Calculated properties

| Compound | Space group | System | Functional | Remark | Result | measured |
|---|---|---|---|---|---|---|
| 86.5HfO₂–8.1Ta₂O₅–5.4ZrO₂ glass (mol%) | - | - | r2SCAN+rVV10 | a learned potential made the glass | density 9.18 g/cm³ | - |
| K₂CdSiSe₄ | #121 | - | r2SCAN | - | density 3.444 g/cm³; mean distance to the nearest neighbour 2.557 Å; lattice constant a 5.830 Å; lattice constant c 15.16 Å; mean distance from the K site to its 4 nearest neighbours 3.166 Å | - |
| Mn3O2(TeO3)2 | C2/c | - | r2SCAN+U+rVV10 | - | density 5.16 g/cm³; energy above competing phases 44 meV/atom | - |
| In₄SbTe₃ | #221 | - | r2SCAN+rVV10 | - | density 6.90 g/cm³; energy above competing phases 46 meV/atom; cohesive energy 2.94 eV/atom; states at Fermi level 0.31 per eV per atom | - |
| ZnMo₂O₇ | #5 | - | r2SCAN | - | density 4.82 g/cm³; energy above competing phases 102 meV/atom; cohesive energy 5.18 eV/atom | - |
| Ba₂HfNbSe₆ | #123 | - | r2SCAN | - | density 6.151 g/cm³; mean distance to the nearest neighbour 2.788 Å; lattice constant a 5.165 Å; lattice constant c 10.32 Å; mean distance from the Ba site to its 12 nearest neighbours 3.651 Å | - |
| LaMg2GaO5 | P-1 | - | r2SCAN | - | density 5.49 g/cm³; energy above competing phases 49 meV/atom; cohesive energy 5.63 eV/atom | - |
| AgF₂ | #24 | - | r2SCAN | - | density 5.02 g/cm³; energy above competing phases 93 meV/atom; cohesive energy 2.76 eV/atom | AgF2 (orthorhombic, Pbca): density = 5.942 g/cm³ |
| Ti₂MoIn | #225 | - | r2SCAN | - | density 7.43 g/cm³; energy above competing phases 96 meV/atom; cohesive energy 4.55 eV/atom; states at Fermi level 0.70 per eV per atom | - |
| GeBPO₅ | #19 | spin-restricted | r2SCAN+rVV10 | - | density 2.97 g/cm³; cohesive energy 5.68 eV/atom | - |
| B3 CaTe | - | - | r2SCAN | - | density 3.14 g/cm³; energy above competing phases 282 meV/atom; cohesive energy 3.82 eV/atom | CaTe (B1, Fm-3m): density = 4.33 g/cm³; CaTe (Fm-3m): cohesive energy = 662 kJ/mol (heats of formation) |
| Zr3Au3Zn3Al2Ga | P-1 | - | r2SCAN | - | density 9.487 g/cm³; mean distance to the nearest neighbour 2.844 Å; lattice constant a 5.859 Å; lattice constant b 9.045 Å; lattice constant c 9.230 Å; mean distance from the Zr site to its 12 nearest neighbours 2.903 Å | - |
| Fe₅Si | #194 | - | r2SCAN | - | density 7.13 g/cm³; cohesive energy 4.74 eV/atom; states at Fermi level 0.397 per eV per atom | - |
| YOF | #81 | - | r2SCAN | - | density 5.08 g/cm³; energy above competing phases 33 meV/atom; cohesive energy 6.77 eV/atom | YOF (phase not stated): density = 5.18 g/cm³ |
| Mg₆CoNiAu₄ | #139 | - | r2SCAN | doubtful: the cells may be in different spin or electronic states, so their differences needn't come from the stated change | density 8.902 g/cm³; mean distance to the nearest neighbour 2.751 Å; mean distance from Co to its 8 nearest neighbours 2.701 Å | - |
| monazite-type NdAsO₄ | - | - | PBE0 | - | density 5.88 g/cm³ | - |
| CoGaTeO₆ | #102 | - | r2SCAN+U | - | density 6.52 g/cm³; formation energy with spin-orbit coupling -1.467 eV/atom | - |
| NiPd₄Au₆ | #12 | - | PBEsol | - | density 16.22 g/cm³; energy above competing phases 39 meV/atom; states at Fermi level 0.59 per eV per atom | - |
| ScTi3O6 | Ia-3 | - | r2SCAN | - | density 4.29 g/cm³; energy above competing phases 72 meV/atom; cohesive energy 6.78 eV/atom; states at Fermi level 0.56 per eV per atom | - |
| KO₂Cl | #63 | - | r2SCAN | - | density 2.478 g/cm³; mean distance to the nearest neighbour 1.881 Å; lattice constant a 6.149 Å; lattice constant b 6.330 Å; lattice constant c 7.336 Å; mean distance from the K site to its 8 nearest neighbours 2.916 Å | a = 6.145, b = 6.38, c = 7.375 Å (293 K, diffraction, on the paper's own axes) |
| Sc₂GeO₅ | #15 | - | r2SCAN | - | density 3.97 g/cm³; energy above competing phases -7 meV/atom; cohesive energy 6.39 eV/atom | - |
| Ta₂Os₃IrAl₂ | #224 | - | r2SCAN | - | density 16.43 g/cm³; energy above competing phases 81 meV/atom; cohesive energy 7.46 eV/atom; states at Fermi level 0.24 per eV per atom | - |
| ScInTe₃ | #36 | - | r2SCAN+rVV10 | - | density 5.46 g/cm³; energy above competing phases 18 meV/atom; cohesive energy 3.79 eV/atom | - |
| β-MgMoO₄ | - | - | r2SCAN | - | density 3.81 g/cm³; energy above competing phases -46 meV/atom; cohesive energy 5.61 eV/atom | - |